- PtAu₄Cu₃ [Pmmm]: EAM (force field) lowest zone-centre optic mode frequency (negative when imaginary) 65.99 1/cm
- ZnHg₃Te₄ [R3m]: DFT-PBEsol lowest zone-centre optic mode frequency (negative when imaginary) 18.99 1/cm
- As₂S₃ [Pmn2₁]: rVV10 lowest zone-centre optic mode frequency (negative when imaginary) 40.06 1/cm
- Ir₃Li [P4/mmm]: vdW-DF-cx lowest zone-centre optic mode frequency (negative when imaginary) 107.5 1/cm
- As₃AlN₃P [P3m1]: DFT-r2SCAN lowest zone-centre optic mode frequency (negative when imaginary) -55.93 1/cm
- MnSi₄ [Im-3m]: DFT-r2SCAN (remark: doubtful) lowest zone-centre optic mode frequency (negative when imaginary) -81.57 1/cm
- γ-TeO2 [P212121]: DFT-PBEsol lowest zone-centre optic mode frequency (negative when imaginary) 56.38 1/cm, mean clamped-ion dielectric constant 5.433, orientationally averaged refractive index in the long-wavelength limit 2.331 [measured: TeO2 (alpha, tetragonal paratellurite, P41212): electronic permittivity 5.38 (single crystal, along c, 300 K, FT-IR reflectance); TeO2 (paratellurite, P41212): refractive index 2.41 (single crystal)]
- W2TiMoS8 [Pmm2]: rVV10 lowest zone-centre optic mode frequency (negative when imaginary) 24.29 1/cm